Computed values

## tetragonal MgCu₂GeTe₄ in #121, aluminum incorporated on the germanium sublattice (AlGe)
r2SCAN+rVV10 with HSE06 band edges results
(0/-) charge transition level above the VBM: 0.05 eV
(0/-) charge transition level below the CBM: 0.83 eV

## tetragonal In₃La₂ in #127
r²SCAN results
elastic constant C11: 74.2 GPa
elastic constant C12: 38.4 GPa
elastic constant C13: 40.9 GPa
elastic constant C33: 94.6 GPa
elastic constant C44: 43.3 GPa
elastic constant C66: 17.3 GPa

## BaYCuCoO5 in P4mm
r2SCAN+U and HSE06 results
largest thickness-shear coupling k²: 8.4 %
maximum effective transverse piezoelectric coefficient e_31,f: 0.74 C/m2
maximum harvesting FOM (e_31,f)²/(ε_0ε_r): 2.7 GPa

## Cs2Na2HfS4 in C222
GW (G0W0 from HSE06) results
theoretical lowest direct bandgap: 5.188 eV

## monoclinic HfSiP₂ in #6
BEEF-vdW results
density of states N(E) averaged over approximately E_F ± 0.2 eV: 0.036 states/eV per atom

## orthorhombic barium cuprate in #63
r²SCAN results
remark: doubtful: a missing or small moment may come from starting with too little spin, or none
density of states N(E) averaged over approximately E_F ± 0.2 eV: 0.168 states/eV per atom

## rhombohedral BiInO₂ in #166
r²SCAN results
softest optical mode frequency at q = 0 (negative if unstable): 55.48 cm-1

## tetragonal Pd₇SbAs₂ in #139
r²SCAN results
As 4s orbital occupancy per atom: 1.6
occupied As 4s band center relative to the Fermi level: -12.41 eV
As 4p orbital occupancy per atom: 3.5
occupied As 4p band center relative to the Fermi level: -5.00 eV

## monoclinic Zn₂MgSe₃ in #9, zinc-on-magnesium antisite (ZnMg), growth conditions giving the lowest defect formation energy
r2SCAN with HSE06 band edges results
formation energy (E_F = E_g/2): -0.03 eV

## rhombohedral ordered In₀.₄Al₀.₆As₀.₆P₀.₄ in #160, pressure: 4.5 GPa
r²SCAN results
volume change: -5.352 %

## triclinic InLiI₄O₁₂ in #2, isolated sheet, layer number N = 1
GAM results
surface EA: 3.39 eV

## Ba2LuAg5S6 in C2/m
r²SCAN results
closest Ag–S contact distance: 2.39 angstrom
closest Lu–S contact distance: 2.73 angstrom
closest Ba–S contact distance: 3.15 angstrom

## tetragonal AlGaAu₂Ba in #119
r²SCAN results
energy width ΔE of the hyperbolic window: 0.00 eV
mean imaginary part of the interband dielectric function from 800 to 2500 nm: 19

## orthorhombic IrSr in #63
r²SCAN results
reflectivity for light of wavelength 450 nm: 38 %
reflectivity for light of wavelength 550 nm: 40 %
reflectivity for light of wavelength 633 nm: 35 %
reflectivity for light of wavelength 650 nm: 34 %

## B20 ruthenium monosilicide
HSE12s results
theoretical lowest direct bandgap: 0.840 eV
experiment: band gap = 0.26 eV (electrical transport)

## trigonal Ga₂InLiF₈ in #147
r²SCAN results
formation energy per atom: -2.67 eV/atom

## cubic RbKSe in #216
BEEF-vdW results
softest optical mode frequency at q = 0 (negative if unstable): 92.59 cm-1

## ZnGa2GeN4 in I-42m
HSE06+D3 results
theoretical E_g^dir: 3.16 eV
theoretical band gap with SOC: 3.16 eV
crystal density: 6.24 g/cm³
energy above the convex hull of competing phases: 9 meV atom⁻¹
experiment: ZnGa2GeN4 (alloy, P63mc): band gap = 3.02 eV

## orthorhombic Ni₆Pt₅V in #71, (001) surface plane, d_slab = 5.6 Å
MGGAC results
remark: doubtful
magnetization M: 0.37 Bohr magnetons per atom

## rhombohedral Al₉Y₂Ca in #166
r²SCAN results
V_zz(Ca): 0.25 ×10²¹ V/m²
EFG asymmetry parameter η at the Ca site: 0.00
Ca quadrupolar coupling constant C_Q (absolute value): 0.248 MHz
highest Ca NQR frequency: 0.053 MHz
V_zz(Y): 2.47 ×10²¹ V/m²
EFG asymmetry parameter η at the Y site: 0.00

## monoclinic PdCaSr₃ in #8
r²SCAN results
elastic constant C44: 13.1 GPa
elastic constant C55: 8.3 GPa
elastic constant C66: 10.8 GPa
elastic constant C15: 0.0 GPa
elastic constant C25: -2.0 GPa
elastic constant C35: 5.4 GPa

## monoclinic SnCs₅P₃ in #14
r2SCAN+rVV10 results
atomic volume: 37.1 Å^3/atom

## hexagonal ordered Zr₀.₅Ti₀.₅Sb₀.₅As₀.₅ in #187
r²SCAN results
shear modulus: 65.2 GPa
modulus of elasticity: 164 GPa
Poisson's ratio σ: 0.26
crystal density: 6.72 g/cm³
incompressibility K: 112 GPa
universal anisotropy index (5G_V/G_R + K_V/K_R − 6): 0.89

## tetragonal CdRb₂CsH₅ in #140
r²SCAN results
E_above_hull: 0.0 meV atom⁻¹
energy of cohesion: 1.92 eV/atom
crystal density: 3.48 g/cm³

## trigonal MgBaS₂O₈ in #164
r2SCAN+D3(BJ) results
theoretical lowest direct bandgap: 6.468 eV

## triclinic Zr₃Y₄O₁₂ in #2, at a temperature of 300 K
r²SCAN results
frequency at 50% cumulative lattice thermal conductivity for 100 nm grains: 85 cm-1
frequency at 90% cumulative lattice thermal conductivity for 100 nm grains: 227 cm-1

## cubic RhWTa₂ in #225
rMS-RPBEl results
atomic volume: 16.2 Å^3/atom

## hexagonal ordered Ta₂CSi₀.₅Ge₀.₅ in #187
DFT-LDA results
atomic volume: 13.6 Å^3/atom

## orthorhombic PdHgLi₂F₈ in #65
r2SCAN shifted to the HSE06 gap results
refractive index n_a at 589 nm: 1.80
refractive index along the b axis at 589 nm: 1.68
refractive index at 589 nm for light polarized along c: 1.75

## HgCdS2 in I-42d
evGW0 results
theoretical band-gap energy: 1.37 eV

## hexagonal YHBr₂ in #194, biaxially strained by +2.4% in the (0001) plane
DFT-LDA results
softest optical mode frequency at q = 0 (negative if unstable): 26.66 cm-1

## monoclinic GdK₃F₆ in #14
r²SCAN results
elastic constant C44: 13.5 GPa
elastic constant C55: 9.9 GPa
elastic constant C66: 16.1 GPa
elastic constant C15: 0.0 GPa
elastic constant C25: -1.7 GPa
elastic constant C35: 5.2 GPa